DFT results

Ag<sub>6</sub>InSb [I4/mmm, #139] by HSE06 hybrid DFT → cell volume per atom 20 Å3/atom
Ca<sub>3</sub>HNaSb<sub>2</sub> [Immm, #71] by r2SCAN+rVV10 → cell volume per atom 25 Å3/atom
La<sub>2</sub>Mn<sub>2</sub>O<sub>3</sub>Te<sub>2</sub> [I4/mmm, #139], -0.8% biaxial strain in the (100) plane by MACE-MPA-0 (machine-learned potential) → cell volume per atom 20 Å3/atom
La3MnBi5 [P63/mcm] by r2SCAN+rVV10 → cell volume per atom 30 Å3/atom; vs lab value: volume = 29.46 Å³/atom (193 K, diffraction)
antiperovskite OPbSr<sub>3</sub> [Pm-3m, #221], +1% biaxial strain in the (110) plane by r2SCAN meta-GGA → cell volume per atom 28 Å3/atom; vs lab value: unstrained OPbSr3 (Pm-3m): volume = 27.32 Å³/atom (diffraction)
CoP<sub>2</sub>Ru [P2<sub>1</sub>/m, #11], -0.5% uniaxial strain along [010] by MACE-MPA-0 (machine-learned potential) → cell volume per atom 13 Å3/atom
Li<sub>3</sub>O<sub>4</sub>Re [I-42m, #121], at 5 GPa by DFT-LDA → cell volume per atom 10 Å3/atom
Na5Fe2(CO3)2(PO4)2 [Pm] by r2SCAN+U → cell volume per atom 12 Å3/atom